DFT results

r2SCAN+rVV10 gives a rhombohedral RbLuS2(0001)/tetragonal BaHI(001) stack a work of separation per unit area of 0.13 J/m^2, a smallest cross-interface atomic separation of 3.85 Å and a dipole-induced potential shift at the interface of -1.06 eV.

r2SCAN+rVV10 and r2SCAN gives ordered Mg0.75Cd0.25Te [P-4m2] a piezoelectric stress coefficient e33 maximized over crystal orientation of 0.15 C/m², a longitudinal piezoelectric d constant maximised over direction of 4.1 pC/N, a largest shear piezoelectric strain coefficient of 7.5 pC/N, a magnitude of the hydrostatic piezoelectric strain constant of 0.0 pC/N, a maximum longitudinal g coefficient of 58.2 mV m/N and a maximum thickness-mode electromechanical coupling coefficient k_t² of 0.5 %.

r2SCAN gives Li4O4Si [Cmcm] a bulk modulus B of 98 GPa.

r2SCAN+rVV10 gives C16H10CdN6S2 [P-1] an elastic modulus c44 of 10.0 GPa, an elastic modulus c55 of 9.9 GPa, an elastic modulus c66 of 23.8 GPa, an elastic modulus c14 of -6.5 GPa, an elastic modulus c15 of 7.2 GPa and an elastic modulus c16 of -27.0 GPa.

r2SCAN predicts that Ni3In2Se2 [R-3m] has a 3d orbital population per Ni atom (occupied states) of 8.9, a Ni 3d-band center vs. EF (occupied states) of -2.01 eV, a 5s orbital population per In atom (occupied states) of 1.4, an In 5s-band center vs. EF (occupied states) of -5.51 eV, a 5p orbital population per In atom (occupied states) of 1.9 and a 4p orbital population per Se atom (occupied states) of 4.4.

r2SCAN+rVV10 predicts that AgCl8Na2Sn [P-1] has a magnitude of ms(Ag) with SOC of 0.37 Bohr magnetons.

r2SCAN gives HfIn2Pd8 [C2/m] a magnitude of the In quadrupole coupling constant of 87.6 MHz and a highest-frequency In NQR line of 14.5 MHz.

r2SCAN with spin–orbit coupling predicts that mobile electrons in AlAsGa2Te3 [Cm] (remark: The undoped crystal's own electrons and holes change the coefficient by 10 μV/K or more up to 10¹⁸ per cm³ at 600 K and up to 10¹⁹ at 900 K, and the second set's often at heavier doping and lower temperature too. Those values hang on the gap, and on giving electrons and holes the same relaxation time. r2SCAN usually makes a gap too narrow. HSE06 gives these bands a gap of 0.75 eV) has a thermopower at 900 K for a doping level of 1e+18 cm⁻³ of -153 uV/K, a thermopower at 900 K for a doping level of 1e+19 cm⁻³ of -277 uV/K, a thermopower at 900 K for a doping level of 1e+20 cm⁻³ of -234 uV/K and a thermopower at 900 K for a doping level of 1e+21 cm⁻³ of -95 uV/K.

r2SCAN+rVV10 predicts that PScSe4 [P-1] has a bulk modulus B of 23 GPa.

r2SCAN gives ordered MgIn1.75Al0.25 [P-3m1] a formation energy of -0.04 eV per atom.

r2SCAN predicts that InVO4 [P21/m] (no spin) has a theoretical density of 6.09 g/cm³ and a cohesive energy per atom of 5.15 eV per atom. Experimentally, InVO4 (phase not stated) has a density of 4.61 g/cm³ (crystalline phase).

HSE06 gives CsLiS3Zr [Cmcm] a calculated minimum direct band gap of 2.47 eV and a bandgap calculated with spin–orbit coupling (SOC) of 2.17 eV.

r2SCAN gives Ir2SrTi2 [I4/mmm] a position of the reflectivity dip of 400 nm and a reflectance at the dip minimum of 38 %.

r2SCAN with spin–orbit coupling predicts that p-type transport in Ag2BeSe4Sn [I-4] (remark: The undoped crystal's own electrons and holes change the coefficient by 10 μV/K or more up to 10¹⁸ per cm³ at 900 K, and the second set's often at heavier doping and lower temperature too. Those values hang on the gap, and on giving electrons and holes the same relaxation time. r2SCAN usually makes a gap too narrow. HSE06 gives these bands a gap of 1.39 eV) has a thermopower at 300 K for a doping level of 1e+18 cm⁻³ of 511 uV/K, a thermopower at 300 K for a doping level of 1e+19 cm⁻³ of 320 uV/K, a thermopower at 300 K for a doping level of 1e+20 cm⁻³ of 169 uV/K and a thermopower at 300 K for a doping level of 1e+21 cm⁻³ of 89 uV/K.

r2SCAN gives AgCuLaZn3 [P-6m2] an elastic modulus c11 of 131 GPa, an elastic modulus c12 of 60.9 GPa, an elastic modulus c13 of 65.1 GPa, an elastic modulus c33 of 151 GPa and an elastic modulus c44 of 41.1 GPa.

LDA predicts that Co3MoW2 [Pmm2] (at 6 gigapascals) has a DOS within ~0.2 eV of EF of 1.123 states/eV per atom.

HSE06 predicts that CsK5Ru2O9 [Pnma] has a calculated VBM–CBM gap of 2.06 eV.

WC predicts that Mg2PbSe2SnTe2 [P3m1] (-1% (0001) biaxial strain) has a harmonic mean of the directional hole effective masses of 0.572 m_e, a ΔE vs. the undeformed cell of 1.314 meV per atom and an average in-plane stress (tensile positive) of -0.693 GPa.

r2SCAN+U gives CrMo2O8Rb [P-3] an effective mass of holes in the a–b plane of 3.2 m_e.

r2SCAN+rVV10 predicts that As2InK2Na [Ibam] has a volume per atom of 28.7 Å^3/atom. Measurements on it find a volume of 29.26 Å³/atom (diffraction).

r2SCAN+rVV10 with HSE06 band edges predicts that proustite Ag3AsS3(11-20)/cubic PbS(100) has a VBO (Ag3AsS3 − PbS) of -0.450 eV.

r2SCAN+U gives FK5Ni2O4 [P4/ncc] a G of 15 GPa and a Young's modulus of elasticity of 37 GPa.

r2SCAN+rVV10 gives HgO6Sb2 [P-31m] (elements: metals) a lowest antisite pair formation energy of 4.88 eV.

r2SCAN predicts that Ca2MnN3 [Cmce] has a Weiss temperature of -130 K.

r2SCAN gives CoPt2Zn [P4/mmm] a mean Co Bader volume of 10.0 Å^3, a mean Pt Bader volume of 17.5 Å^3 and a mean Zn Bader volume of 10.1 Å^3.

HSE06+D3(BJ) predicts that BrCl3I8 [P1] has a calculated VBM–CBM gap of 2.36 eV.

r2SCAN gives Al2GaHf [I4/mmm] a formation energy of -0.45 eV per atom.

HSE06 predicts that Al2BaSe6Si [P1] (-1.2% (010) biaxial strain) has a calculated minimum direct band gap of 3.361 eV, a ΔE vs. the undeformed cell of 1.350 meV per atom and an average in-plane stress (tensile positive) of -0.685 GPa.

r2SCAN predicts that AgBaMgPt [R3m] has a principal EFG component Vzz at the Ba site of -9.80 ×10²¹ V/m², a barium electric field gradient (EFG) asymmetry parameter of 0.00, a magnitude of the Ba quadrupole coupling constant of 55.9 MHz, a highest-frequency Ba NQR line of 28.0 MHz, a principal EFG component Vzz at the Mg site of 2.76 ×10²¹ V/m² and a magnesium electric field gradient (EFG) asymmetry parameter of 0.00.

r2SCAN+rVV10 shifted to the HSE06 gap gives At2CLu2 [P-3m1] a static refractive index n(0) of 2.93, a high-frequency dielectric constant of 8.58, a refractive index at a wavelength of 589 nm of 3.11, a long-wavelength refractive-index anisotropy of 0.301, a birefringence at 589 nm of 0.163 and an absorption threshold for vertical transitions at α = 1 μm⁻¹ of 1.74 eV.

r2SCAN with spin–orbit coupling gives mobile electrons in monoclinic Ba2BiO6Ta a thermopower at 600 K for a doping level of 1e+18 cm⁻³ of -569 uV/K, a thermopower at 600 K for a doping level of 1e+19 cm⁻³ of -376 uV/K, a thermopower at 600 K for a doping level of 1e+20 cm⁻³ of -211 uV/K and a thermopower at 600 K for a doping level of 1e+21 cm⁻³ of -94 uV/K.

PBEsol predicts that LaAuSi [Pmma] has a volume per atom of 22.6 Å^3/atom.